Computed values

* orthorhombic Li2BeSiS4 (space group Pmn2_1): time-dependent r2SCAN main EELS peak energy (TDDFT) 19.2 eV
* CsLiHgCl4 (space group I222): HSEsol formation energy from the elements -1.50 eV/atom
* AlB2-type niobium diboride: DFT (PBE) formation energy from the elements -0.73 eV/atom [measured: formation enthalpy -181 kJ/mol (298 K, direct synthesis calorimetry)]
* CdI2-type hafnium diselenide, nanosheet, number of layers: 1: CHGNet 0.3.0+D3(BJ) (machine-learned potential) cleavage energy E_cl 0.44 J m⁻²
* β-erbium disilicate: hybrid DFT (HSE06) (remark: 4f levels left out) computed band-gap energy 6.71 eV
* AlB2-type titanium diboride (space group P6/mmm): DFT (r2SCAN) mean atomic volume 8.5 A^3/atom [measured: volume 8.55 Å³/atom (diffraction)]
* rhombohedral TiSiC2 (space group R3m): PET-MAD-S 1.6+D3(BJ) (machine-learned potential) mean atomic volume 11.5 A^3/atom
* tetragonal Na4HgCd2Al (space group P-4m2), NM calculation: DFT (r2SCAN) computed band-gap energy 0.00 eV